DFT results

HSE06 gives a random solid solution of Hg₀.₉₃₃Ge₀.₀₆₇Te (F4̄3m) a calculated energy gap of 0.3 eV.
AM05 predicts that tetragonal Ti₃Sr₄O₁₀ (I4/mmm) ((110) plane strained biaxially by +1.6%, remaining dimensions unchanged) has a calculated energy gap of 1.7 eV. In experiments on Ti3Sr4O10 (I4/mmm), the band gap is 3.39 eV (film, 49.3 nm, in the basal plane, ellipsometry and reflectivity).
PBEsol predicts that hexagonal SrSe (P6₃/mmc) has a calculated energy gap of 2.2 eV. Measurements on SrSe (NaCl type, Fm-3m) find an optical gap of 3.73 eV (300 K, absorption edge).
r2SCAN predicts that layered hexagonal MoMgN₂ (under uniaxial strain of +2% in the [0001] direction) has a calculated energy gap of 1.0 eV.
HSE06 predicts that rhombohedral KGeAs (R3m) has a calculated energy gap of 1.0 eV.
r2SCAN+rVV10 predicts that monoclinic Mg₂Si₃Te₆S₂ (C2) has a calculated energy gap of 1.8 eV.
HSE06 predicts that monoclinic Sn₂AgYS₄ (P2/m) has a calculated energy gap of 1.1 eV.
HSE06 gives Co3S4 (Fd-3m) a calculated energy gap of 1.6 eV.
r2SCAN gives Ca2B5O9Br (Pnn2) a calculated energy gap of 5.9 eV.
HSE06 predicts that rhombohedral WMgF₆ (R3̄) has a calculated energy gap of 2.1 eV.
r2SCAN+rVV10 predicts that monoclinic HgTlLiTe₂ (C2/m) has a calculated energy gap of 1.1 eV.
optB86b-vdW gives rhombohedral Mo₂O₃ (R3̄c) (under uniaxial strain of +0.5% in the [112̄0] direction) a calculated energy gap of 0.0 eV.